DFT-PBEsol predicts that rock-salt ScAs has an incompressibility of 93 GPa. DFT-r2SCAN predicts that MnNiBeGa (F-43m) has a formation energy from the elements of -0.22 eV atom⁻¹. DFT (LDA) predicts that AgNi2Sn (Fm-3m) has a formation energy from the elements of -0.10 eV atom⁻¹. As measured, Mo (Im-3m) at ambient pressure has a longitudinal speed of sound of 6475 m/s (293 K), a transverse speed of sound of 3.35 km/s (polycrystal, 295 K) and a Debye temperature of 450 K (low-temperature value). PET-OMAD-S (machine-learned potential) gives body-centered cubic Mo (7.5 GPa) a longitudinal acoustic velocity (polycrystalline average) of 6.284 km/s, a polycrystalline transverse sound velocity of 3.062 km/s and a ΘD (elastic) of 416.0 K. PBEsol+D3 gives AlGaAs2 (Pmc21, #26) a mean atomic volume of 22.8 Å³/atom. In experiments on unstrained SiC (3C (zinc blende), F-43m), the highest zone-centre phonon is 797.5 cm⁻¹ (292 K, FTIR reflectance). DFT-PBEsol gives 3C-SiC (F-43m, #216) (uniaxial strain ε = -1.2% along [110]) (remark: without LO-TO splitting) a highest Γ-point phonon frequency of 800 cm-1. As measured, La5Si3 (I4/mcm) has a density of 5.828 g/cm³ (X-ray). DFT-r2SCAN gives La5Si3 (I4/mcm, #140) a D_calc of 5.73 g cm⁻³ and a cohesive energy of 4.88 eV atom⁻¹. DFT-r2SCAN gives LuNi2 Laves phase (Fd-3m, #227) a total EPC strength λ of 0.206 and a 300 K electron mean free path of 7.540 nm.